FeRuTe4 (space group P2/m) / r2SCAN shifted to the HSE06 gap / refractive index at long wavelengths: 4.09 / electronic permittivity: 16.8 / refractive index at 589 nm: 4.97 / birefringence at long wavelengths: 0.503 / birefringence at 589 nm: 0.579 / onset of direct absorption at 1 per μm: 1.54 eV
ScPd2Si (space group Pnma, No. 62) / r2SCAN / permittivity at 633 nm (ε1): 0.35 / permittivity at 633 nm (ε2): 21
Ti7TaFe8 (space group Pm-3m, No. 221), double counting: fixed, bands: r2scan, kelvin: 600 / r2SCAN+DMFT at 600 K with a fixed double counting / magnetic ions' share of the states at the poorer edge of the gap by DMFT, taken as 0 if there is no gap or a wide band sets it: 0.00 %
melt-quenched amorphous As20Ge41Te39 / r2SCAN+rVV10 (remark: a learned potential made the glass) / harmonic heat capacity (100 K): 0.195 J/(g K) / harmonic heat capacity (150 K): 0.227 J/(g K) / harmonic heat capacity (200 K): 0.241 J/(g K) / harmonic heat capacity (250 K): 0.249 J/(g K) / harmonic heat capacity (300 K): 0.253 J/(g K) / harmonic heat capacity (400 K): 0.258 J/(g K)
NaAlSe2 (space group I-42d, No. 122), +1.6% uniaxial strain parallel to [110] / PET-OMat-S+D3(BJ) (machine-learned potential) / volume: 25.1 Å³ per atom; vs experimental value: unstrained NaAlSe2 (C2/c): volume 24.88 Å³/atom (diffraction)
La3AuGeS7 (space group P63) / r2SCAN / electronic permittivity: 6.98 / ionic permittivity: 8.59 / refractive index: 2.64 / birefringence: 0.019 / reflectance below the gap: 0.203 / electronic polarisability: 44.6 Å³ per formula unit
YPdZn (space group P-62m), (10-10) surface, 6.2 Å film / r2SCAN+D3(BJ) / surface energy: 1.67 J/m²
R-3m RbTmS2(0001)/P4mm BaTiO3(100) stack, fit 3 / r2SCAN+rVV10 / work of separation: 0.475 J/m² / shortest distance across: 2.95 Å / interface dipole: -2.56 eV
YbCoGa5 (space group P4/mmm) / r2SCAN / mean interband ε2 from 800 to 2500 nm: 31
RhGe2Te2Se2 (space group C2/m, No. 12) / r2SCAN+rVV10 (remark: metallic, and in good metals electrons carry most of the heat) / bulk over shear modulus: 1.90 / longitudinal sound speed: 3.47 km/s / transverse sound speed: 1.93 km/s / mean sound speed: 2.15 km/s / Debye temperature: 221 K / minimum lattice thermal conductivity: 0.49 W/(m K)
Pd5Ni (space group P4/mmm, No. 123) / HSE06 / density of states within about 0.2 eV of the Fermi level: 0.467 states/eV per atom / spin polarisation near the Fermi level: -62.22 % / largest spin moment on one atom: 1.395 μB
Sr3Zn2In2 (space group C2/m, No. 12) / r2SCAN / mean Bader charge (Sr): 1.32 e / mean Bader charge (Zn): -0.72 e / mean Bader charge (In): -1.25 e
Cs2CdNp2S6 (space group C2/m) / HSE06 / computed least direct gap: 2.40 eV
YAgSe2 (space group P212121, No. 19) / r2SCAN / hole mass (along b): 0.46 m_e / hole mass (along c): 0.61 m_e / hole mass (along a): 0.85 m_e
Fr2RaNb2O7 (space group C2/m) / r2SCAN / formation energy: -2.75 eV per atom
C2H11N9O8 (space group Cc) / r2SCAN + spin-orbit coupling / r2SCAN gap with the coupling: 3.39 eV
In2Te3 (space group P-3m1) / r2SCAN+rVV10 / formation energy: -0.36 eV per atom; vs experimental value: In2Te3 (F-43m): formation enthalpy -191.7 kJ/mol
CaBiMgO4 (space group Imma, No. 74) / r2SCAN / reflectance (450 nm): 14 % / reflectance (550 nm): 12 % / reflectance (633 nm): 10 % / reflectance (650 nm): 9 %
YMg4Pd15 (space group P4/mmm, No. 123) / r2SCAN / mean Bader charge (Y): 1.73 e / mean Bader charge (Mg): 1.62 e / mean Bader charge (Pd): -0.55 e
Be2Ge5N8 (space group C2/m, No. 12) / HSE06 / lattice thermal conductivity along a at 300 K by the Boltzmann equation in HSE06: 43.85 W/(m K) / lattice thermal conductivity along b at 300 K by the Boltzmann equation in HSE06: 57.26 W/(m K) / lattice thermal conductivity along c at 300 K by the Boltzmann equation in HSE06: 64.68 W/(m K) / free path beyond which half of the heat is carried at 300 K by the Boltzmann equation in HSE06: 337.4 nm / mean lattice thermal conductivity with one isotope of each element at 300 K by the Boltzmann equation in HSE06: 62.54 W/(m K) / share of the heat-carrying phonons' scattering that is by four-phonon collisions at 300 K by the Boltzmann equation in HSE06: 1.4 %
SrNbO4 (space group P-1) / HSE06 / computed least direct gap: 4.68 eV
Ag4Au4Ga (space group I4/mmm) / r2SCAN / interband ε2 (3 eV): 5.8 / interband ε2 (5 eV): 4.2
natisite-type lithium titanium silicate, conduction electrons / HSE06 + spin-orbit coupling / Seebeck coefficient at 600 K (doping 1e+18 per cm³): -762 μV/K / Seebeck coefficient at 600 K (doping 1e+19 per cm³): -564 μV/K / Seebeck coefficient at 600 K (doping 1e+20 per cm³): -366 μV/K / Seebeck coefficient at 600 K (doping 1e+21 per cm³): -178 μV/K
melt-quenched amorphous B0.67Si0.33O1.665 / r2SCAN+rVV10 (remark: a learned potential made the glass) / harmonic heat capacity (500 K): 1.12 J/(g K) / harmonic heat capacity (600 K): 1.21 J/(g K)
Sc4Ni3Cu2 (space group C2/m, No. 12) / r2SCAN / states at the Fermi level: 0.70 per eV per atom
ilmenite magnesium metatitanate, point defect Ti_Mg, Δμ at the growth limit of lowest defect ΔH_f / r2SCAN with HSE06 band edges (remark: further charges may be stable) / formation energy with Fermi level at valence band top (charge +2): -7.81 eV / formation energy with Fermi level at valence band top (charge +1): -3.88 eV / formation energy with Fermi level at valence band top (charge -1): 5.04 eV
Sc23InAl40O96 (space group C222) / r2SCAN / formation energy: -3.46 eV per atom
Y7Ga3N2 (space group Cmmm, No. 65) / r2SCAN / absorption of a small sphere in water (400 to 700 nm): 16 μm²/μm³ / absorption of a small sphere in water (700 to 1350 nm): 4.0 μm²/μm³
GaBF4 (space group I-42m, No. 121) / r2SCAN / distance to the next valence band: 2.25 eV
CsSi3O6(OH) (space group P212121, No. 19) / r2SCAN / quadrupole coupling size (H): 0.093 MHz / highest NQR line (H): 0.073 MHz
LiEuPS4 (space group I41/acd, No. 142) / r2SCAN / magnetisation: 0.50 T
melt-quenched amorphous As50Se34Te16 / r2SCAN+rVV10 (remark: a learned potential made the glass) / density: 4.764 g/cm³ / Young's modulus: 17.129 GPa / mean coordination: 2.510 / mean bond length: 2.498 Å / formation energy: 0.028 eV/atom